r2SCAN with independent particles and HSE06's gap, where absorption reaches 1 per μm predicts that orthorhombic SiP2 [Pnma] has an E(α = 1 μm⁻¹) of 2.36 eV.
PET-OMAD-S (machine-learned potential) predicts that NaCl-type ScBi has a modulus of rigidity (Hill average) of 34.92 GPa, a Hill-averaged Young's modulus of 86.83 GPa, an elastic modulus C11 of 143.2 GPa, an elastic modulus C12 of 12.98 GPa, an elastic modulus C44 of 22.39 GPa and a maximum zone-centre vibrational frequency of the computational cell of 194.1 cm⁻¹.
DFT-r2SCAN predicts that RbYbPt3 intermetallic [P-3m1, No. 164] has a ΔE_f of -0.68 eV per atom.
DFT-PBE predicts that potassium copper telluride (KCu3Te2) [C2/m, No. 12] has a volume of 24.2 A^3/atom. In the lab, it shows a volume of 23.66 Å³/atom (diffraction).